Computed values

* Sr2PbTiO6 [P21/c]: r²SCAN volume per atom 13.3 Å^3/atom
* GaSe2 [P-1]: PET-MAD-S 1.6+D3(BJ) (machine-learned potential) volume per atom 25.8 Å^3/atom
* Nb4RuMo3 [P4/mmm]: PBEsol volume per atom 16.1 Å^3/atom
* Y2Pt3PdGa2 [P3m1]: LDA volume per atom 17.8 Å^3/atom
* Y4FeGa12 [Im-3m]: r²SCAN volume per atom 18.4 Å^3/atom [experimental value: volume 18.48 Å³/atom (298 K, diffraction)]
* Ca5Pd2Ag [I4/mcm]: r²SCAN volume per atom 27.5 Å^3/atom
* Li22Mg5Mn4N18 [P1]: r²SCANh volume per atom 9.8 Å^3/atom
* Mg14CdZnO16 [P4/mmm]: r²SCAN volume per atom 9.6 Å^3/atom
* C14H15N3O3 [P-1]: r²SCAN+rVV10 volume per atom 8.7 Å^3/atom
* Hf2CN4 [P-3m1], ε_biax = +3% in the (0001) plane: PBEsol volume per atom 12.5 Å^3/atom
* Ca2ClFAt2 [P-4m2]: r²SCAN+D3(BJ) volume per atom 28.8 Å^3/atom
* SrAg4Sn [F-43m]: PET-OMat-S (machine-learned potential) volume per atom 22.3 Å^3/atom
* Nb10Sn3Ge3 [Fmm2]: r²SCAN volume per atom 17.9 Å^3/atom
* Cu2Au [Cmcm]: r²SCAN volume per atom 13.6 Å^3/atom
* Pd3CuIn2 [P4/mmm]: HSE12s volume per atom 16.1 Å^3/atom
* ThTe2Br2 [C2/m]: r²SCAN+rVV10 volume per atom 35.3 Å^3/atom
* Rb2W2O3(O2)4·3H2O [P-1]: r²SCAN volume per atom 12.3 Å^3/atom
* TiMnAuP [P4/nmm]: r²SCAN+rVV10 volume per atom 14.4 Å^3/atom
* BaBi2O4 [C2/m]: HSE06 volume per atom 22.6 Å^3/atom
* YZr2Ni [P4mm]: r²SCAN volume per atom 21.8 Å^3/atom
* BiCoMn2O6 [Pbcm]: r²SCAN+U+rVV10 volume per atom 10.7 Å^3/atom
* As4Se4IBr3 [Cm]: MACE-MPA-0+D3(BJ) (machine-learned potential) volume per atom 28.0 Å^3/atom
* In4S5 [R-3m]: r²SCAN+rVV10 volume per atom 22.2 Å^3/atom
* Mo2Ru5GaB2 [P4/mbm]: r²SCAN volume per atom 12.4 Å^3/atom
* Ba5Sb8S17 [C2/c]: r²SCAN+rVV10 volume per atom 27.6 Å^3/atom
* GdScS2I2 [Pmm2]: r²SCAN+rVV10 volume per atom 32.3 Å^3/atom
* wurtzite beryllium oxide [P6_3mc]: PBEsol volume per atom 6.9 Å^3/atom [experimental value: volume 6.90 Å³/atom (diffraction)]
* MnFeCo3Pd3 [P4mm]: PBEsol volume per atom 12.5 Å^3/atom
* GeSi7 [P-4m2]: LAK volume per atom 20.8 Å^3/atom
* Ca4IrAu [C2/c]: r²SCAN volume per atom 28.1 Å^3/atom
* C8H9ClO2 [Pnma]: r²SCAN+rVV10 volume per atom 9.4 Å^3/atom
* SrRhPuO6 [P-31c]: r²SCAN volume per atom 14.6 Å^3/atom